double perovskite Sr2CuOsO6 by DFT (r2SCAN) → calculated energy gap E_g in the insulating spin channel 1.41 eV
Ge1 Mg2 O4 (Fd-3m), +3% [001] uniaxial strain by DFT (r2SCAN) → average volume per atom 10.2 Å³/atom [experiment: unstrained Ge1 Mg2 O4 (Fd-3m): volume 10.01 Å³/atom (diffraction)]
Cd4 S2 Se3 Zn1 (R3m), biaxially strained by -1% in the (0001) plane by PET-OMAD-S (machine-learned potential) → minimum optical phonon frequency ω_min at the Γ point (imaginary modes negative) 24.73 cm⁻¹
Au1 Po1 Rb3 (P6_3/m) by r2SCAN+rVV10 → hyperbolic window width 1.10 eV, mean interband ε″ (800–2500 nm) 0.67
Ba1 Nb1 O4 Rb1 (P2_12_12_1) by hybrid DFT (HSE06) → calculated minimum direct energy gap 5.95 eV
cubic RuSi(100) on cubic PbTe(100) by r2SCAN+rVV10 with HSE06 band edges → valence band step from the substrate to the film -0.0621 eV, conduction band step from the substrate to the film 0.249 eV
BaCdSbCl (P4/nmm) by r2SCAN+rVV10 → effective hole mass parallel to the ab plane 0.32 m_e, hole effective mass along [001] 4.7 m_e
PtGe2 (Pnnm) by DFT (r2SCAN) → Drude plasma frequency in the a direction 3.9 eV, ħω_p,b 5.2 eV, Drude plasma energy ħω_p in the c direction 3.8 eV
Al4 Ir5 Zn1 (P4/mmm) by hybrid DFT (HSE06) → calculated bandgap 0.00 eV
Cd2 S1 Te3 Zn2 (C2) by PET-MAD-S 1.6 (machine-learned potential) → average volume per atom 29.1 Å³/atom
β-Mo2N(001) grown on cubic Mo3Si(100) by r2SCAN+rVV10 → work of separation 4.16 J/m^2, minimum atom–atom distance between film and substrate 2.04 Å, contact potential difference Φ(film) − Φ(substrate) -0.41 eV
Y2GaSi2 (Immm) by DFT (r2SCAN) → σ_abs/V for a small spherical nanoparticle in water at λ = 400–700 nm 13 μm²/μm³, σ_abs/V for a small spherical nanoparticle in water at λ = 700–1350 nm 4.8 μm²/μm³
Cu2 La1 Mg5 (Immm) by DFT (r2SCAN) → calculated bandgap 0.00 eV
S12 W1 Y6 (R-3) by DFT-LDA → calculated minimum direct energy gap 0.747 eV
C14H8Br2N2O2Re (P-1) by r2SCAN+rVV10 shifted to the HSE06 gap → calculated absorption onset relative to the band gap 0.02 eV, direct absorption onset at α = 10 μm⁻¹ 2.53 eV, coefficient of direct absorption for 589 nm light 0.00 per μm, theoretical maximum power conversion efficiency of a 0.5 μm thick solar cell from direct absorption 18.8 %
Cs4 Cu3 F10 (C2) by DFT (r2SCAN) → ratio of bulk to shear moduli (K/G) 2.30, speed of longitudinal sound waves 3.21 km/s, v_t 1.69 km/s, average acoustic velocity 1.89 km/s, Debye temperature 213 K, lower limit of lattice thermal conductivity 0.53 W/mK
Au1 Y3 Zn2 (P4/mmm) by DFT (PBEsol) → formation energy -0.54 eV per atom
Cu3SeCl2 (Cc) by hybrid DFT (HSE06) → calculated bandgap 0.00 eV
Hf1 Si2 (P6_222) by DFT (r2SCAN) → average volume per atom 16.0 Å³/atom [experiment: Hf1 Si2 (Cmcm): volume 16.23 Å³/atom (diffraction)]
Co1 Sc3 Si2 (Pnma), (001) surface plane by DFT (r2SCAN) → vacuum work function 3.35 eV
O21 Pb7 Sn3 Ti4 (R3) by DD-r2SCANH with spin-orbit coupling → calculated bandgap 3.96 eV
C18H10F6 (P-1), pressurized to 2 GPa by r2SCAN+D3(BJ) → average volume per atom 8.9 Å³/atom [experiment: C18H10F6 (P-1) at ambient pressure: volume 10.45 Å³/atom (183 K, diffraction)]
V6SnSi (Pm-3) by RPA@PBEsol (remark: doubtful: it includes the strain energy of another functional's geometry) → formation energy -0.29 eV per atom
S1 Te2 Y3 (P-3m1) by r2SCAN+rVV10 → density of electronic states at ε_F 0.69 per eV per atom
Au5 Pd5 Sc2 (C2/m) by DFT (r2SCAN) → single-crystal elastic constant C44 61.9 GPa, single-crystal elastic constant C55 49.3 GPa, single-crystal elastic constant C66 72.0 GPa, single-crystal elastic constant C15 -4.2 GPa, single-crystal elastic constant C25 4.5 GPa, single-crystal elastic constant C35 -8.8 GPa
LaAlTeO6 (P-31c) by DFT (r2SCAN) → magnitude of C_Q(Al) 1.14 MHz, highest NQR transition frequency for Al 0.343 MHz, V_zz(Te) 1.92 ×10²¹ V/m², Te-site field-gradient asymmetry parameter 0.00, V_zz(O) 9.89 ×10²¹ V/m², O-site field-gradient asymmetry parameter 0.34
Cd1 In1 Pd1 Pt1 (Pmmm) by PET-OMAD-S (machine-learned potential) → minimum optical phonon frequency ω_min at the Γ point (imaginary modes negative) 86.30 cm⁻¹
antiperovskite Ti3AlN(110) grown on orthorhombic Ag2SiO3(001) by r2SCAN+rVV10 → minimum atom–atom distance between film and substrate 1.94 Å, interfacial dipole energy -0.32 eV
Ag1 La1 Sr1 Te3 (P2_1/m) by r2SCAN+rVV10 → average volume per atom 33.7 Å³/atom
Al1 F5 K2 (P4/mmm), hole carriers by r2SCAN + spin-orbit coupling (remark: The holes are so heavy that they may hop rather than move in bands, which the calculation assumes) → 300 K Seebeck coefficient when doped to 1e+18 carriers per cubic centimeter 764 μV/K, 300 K Seebeck coefficient when doped to 1e+19 carriers per cubic centimeter 566 μV/K, 300 K Seebeck coefficient when doped to 1e+20 carriers per cubic centimeter 369 μV/K, 300 K Seebeck coefficient when doped to 1e+21 carriers per cubic centimeter 178 μV/K
Fe4 Hf5 In1 (P4/mmm) by DFT (r2SCAN) → average Bader charge of Hf 1.19 e, average Bader charge of Fe -1.28 e, average Bader charge of In -0.86 e
Nb2VSe4 (C2/m) by DFT (r2SCAN) (remark: metallic, and in good metals electrons carry most of the heat) → electronic contribution to the thermal conductivity (WF law, PBEsol, 300 K) 2.8 W/mK, ratio of bulk to shear moduli (K/G) 1.53, speed of longitudinal sound waves 4.93 km/s, v_t 2.91 km/s, average acoustic velocity 3.23 km/s, Debye temperature 354 K, lower limit of lattice thermal conductivity 0.81 W/mK